- Nb5Ba2O9 (P4/mmm, No. 123), dilute Ir dopant: r²SCAN (remark: it replaces Nb) ΔH_soln (at solute saturation) 3.65 eV, solute misfit volume -3.5 Å³ per solute atom
- In7Sb3Te6 (F222, No. 22): HSE06 calculated band-gap energy 0.8 eV
- C10H18Cl2O2 (P21): HSE06 calculated band-gap energy 6.5 eV
- IrY4Ge8 (Pmm2, No. 25): r²SCAN 4p orbital population per Ge atom (occupied states) 2.7, occupied Ge 4p band center relative to the Fermi level -2.85 eV
- TiI2Cl (Amm2, No. 38): r2SCAN+U+rVV10 a-axis hole mass m_h,a 1.3 m_0, c-axis hole mass m_h,c 25 m_0, hole effective mass along the b axis 25 m_0
- TaTi2Ba3O9 (P-3m1, No. 164): r2SCAN+U ρλ along the worst axis 72.4 ×10⁻¹⁶ Ω m², transport spin polarisation 100 %
- AuZnRbSe2 (Cmme, No. 67): HSE06 calculated band-gap energy 2.4 eV
- AgPd2RhBa8 (P2/m, No. 10): r²SCAN (remark: metallic, and in good metals electrons carry most of the heat) ratio of bulk to shear moduli (K/G) 2.12, v_l 2.55 km s⁻¹, transverse elastic wave velocity v_t 1.37 km s⁻¹, mean sound velocity v_m 1.53 km s⁻¹, θ_D 128 K, minimum lattice thermal conductivity 0.23 W m⁻¹ K⁻¹
- film of Pd3Te2 (010) [Cmcm] on ZnS (110) [F-43m]: r2SCAN+rVV10 with HSE06 band edges (remark: this method failed a lab check: a barrier's change between two metals on one substrate) n-type Schottky barrier 1.67 eV, p-type Schottky barrier 1.74 eV
- ZnCu2SiS4 (Pmn2_1, No. 31), Al atom occupying a Zn lattice site: r2SCAN with HSE06 band edges (remark: further charges may be stable) number of unpaired electrons in the +1 charge state 0.00, number of unpaired electrons in the 0 charge state 1
- TaRb3Se2Po2 (Fmm2, No. 42): r²SCAN E_form -1.0 eV atom⁻¹
- GaS (R-3m), -1% uniaxial strain along [0001]: r2SCAN+D3(BJ) calculated band-gap energy 1.9 eV; vs expt.: GaS (3-layer polytype, R-3m): band gap = 2.55 eV (film, room-temperature photoluminescence)
- Ca2Fe(BO3)2 (C2/m): r2SCAN+U electron effective mass at 12° from the c axis 13 m_0, electron effective mass along the b axis 29 m_0
- cubic AlAs, biaxial ε_∥ = -1%, (001) plane: GLLB-SC calculated min. direct gap 3.297 eV; vs expt.: unstrained AlAs (cubic, F-43m): smallest direct gap = 2.95 eV
- KOH (Cmc2_1, No. 36): r2SCAN shifted to the HSE06 gap long-wavelength refractive index 1.53, ε_inf 2.35, refractive index at a wavelength of 589 nm 1.55, optical birefringence (λ → ∞) 0.024, birefringence (λ = 589 nm) 0.023, Abbe value 56; vs expt.: KOH (P21/m): refractive index = 1.497 (at 589 nm, greatest principal value)
- AlFe3LiSi3N8 (P-4, No. 81): r²SCAN (remark: the magnetic order is undecided) maximum atomic magnetic moment μ_max 3.27 μB, magnetization 0.28 T, unsigned degree of spin polarisation at E_F 100 %, energy by which FM order is favored over the best competing order -396 meV per magnetic atom
- TiAg3F8 (C222, No. 21): HSE06 calculated E_g (one spin channel) 4.01 eV
- Al2RbCsS4 (C2, No. 5): PET-MAD-S 1.6 (machine-learned potential) E_form -1.6 eV atom⁻¹
- Cd2Ge2AsP3 (C2): G0W0 from r2SCAN (with r2SCAN's spin-orbit coupling added) smallest direct bandgap in single-shot GW (G₀W₀) with spin–orbit effects 1.32 eV, lowest direct bandgap relative to the fundamental bandgap (one-shot GW with spin-orbit interaction) 0.00 eV
- C4H12AgNS5 (Cc, No. 9): r2SCAN+rVV10 c-axis hole mass m_h,c 0.79 m_0
- BaCuSF (P4/nmm), (102) surface, ending in CuF over Ba, from the bulk band edges: r²SCAN surface electron affinity 1.4 eV
- Ag2LiAsBr6 (R3, No. 146): r2SCAN+rVV10 shifted to the HSE06 gap n(E ⊥ c) at 589 nm 2.44, refractive index along the c axis at 589 nm 2.42
- CrSc3O6 (R-3, No. 148): r2SCAN+U shear modulus 87.1 GPa, elastic modulus 227 GPa, Poisson's ratio ν 0.30, crystal density 4.14 g/cm3, bulk modulus −V(∂P/∂V) 191 GPa, universal anisotropy 0.22
- Cu2BaSiS4 (I-42m, No. 121), lattice parameters set to SrCu2SiS4 values: r²SCAN static ε_r 10
- TiSi4C5 (I-4, No. 82): PBEsol E_form -0.2 eV atom⁻¹
- BeCd4S5 (I-4, No. 82), S vacancy, 2c (0, 0.5, 0.25): r2SCAN with HSE06 band edges zero-phonon line for hole capture in charge state +1 1.68 eV, relaxation energy for hole capture in charge state +1 1.12 eV, average phonon energy ⟨ħω⟩ for hole trapping at a defect of charge +1 14 meV, lower limit of the Huang-Rhys parameter for hole capture at q = +1 82.1, classical activation barrier to radiationless hole capture at a centre of charge +1 0.07 eV
- Fe8Ta3Ti (R3m, No. 160): r2SCAN + SOC MCA constant -2.53 MJ/m³, MCA energy -0.32 meV per magnetic atom, magnetization due to electron spin 1.13 T
- Si (110) [Fd-3m] grown on AgGaS2 (110) [I-42d]: r2SCAN+rVV10 (remark: this method missed its lab check) valence band offset ΔE_v (positive if lower in AgGaS2) 0.86 eV, conduction band offset ΔE_c (positive if lower in AgGaS2) 0.02 eV
- Cd2NaRb3F9 (P-3m1, No. 164): HSE06 calculated E_g (one spin channel) 6.87 eV
- AgCuAl2Se4 (I-42m), Al on Cu's site: DD-RSH-CAM (remark: further charges may be stable) transition level (2+/0) above E_v 2.01 eV, transition level (2+/0) below E_c 0.34 eV
- Al2Ir3Mn (P-3m1, No. 164): PBEsol calculated band-gap energy 0.0 eV
- TaAg7S6 (Pc, No. 7), Sr atom occupying an Ag lattice site, 2a site (0.83, 0.34, 0.57), most favorable growth conditions for the defect: r2SCAN with HSE06 band edges ΔH_f (E_F = E_VBM + E_g/2) 0.60 eV